Formula; Space group; System; Theory; Mean atomic volume [A^3/atom]; measured
theta-TaN; P-6m2; +4.5% uniaxial strain along [0001]; r²SCAN+SOC; 11.1; unstrained TaN (P-6m2): volume 10.78 Å³/atom (diffraction)
Ge9SnSi2; Cm; -; GFN1-xTB (tight binding); 24.4; -
Na3Sm2(BO3)3; Ima2; -; PBEsol; 11.5; -
cubic As1 Eu3 I3; I4132; -; r²SCAN+rVV10; 36.4; -
tetragonal barium titanate; -; -; PBEsol; 12.8; volume 12.86 Å³/atom (diffraction)
rhombohedral AgInSe2 (silver indium selenide); R-3m; -; PBEsol; 21.7; AgInSe2 (I-42d): volume 27.27 Å³/atom (diffraction)
fcc palladium; -; pressurized to 2 GPa; GFN1-xTB (tight binding); 15.6; Pd (Fm-3m) at ambient pressure: volume 14.71 Å³/atom (diffraction)
tetragonal Br1 O2 Pb2 Tl1; P4/nmm; -; HSE06+D3; 22.9; -
cubic Mg2Si (magnesium silicide); Fm-3m; [110] axis strained uniaxially by -1.5%; PBE; 21.2; unstrained Mg2Si (Fm-3m): volume 21.22 Å³/atom (diffraction)
monoclinic Pd3 Si4 Ti4; Pm; -; r2SCAN; 15.5; -
rhombohedral ordered Al0.5Ga0.5N; R-3m; -; PBE; 9.1; -
orthorhombic B1 U1; Cmcm; -; r2SCAN; 13.9; -
tetragonal P4 Si5 Zn1; I4/m; -; r2SCAN; 15.5; -
trigonal ordered Mg0.5Zn0.5O; P3m1; under biaxial strain of -1.5% in the (0001) plane; MACE-MPA-0 (machine-learned potential); 12.1; -
GaOCl; Pca21; -; r²SCAN+D4; 19.7; -
cubic Sc2 Tc1 Zn1; Fm-3m; -; PBEsol; 16.9; -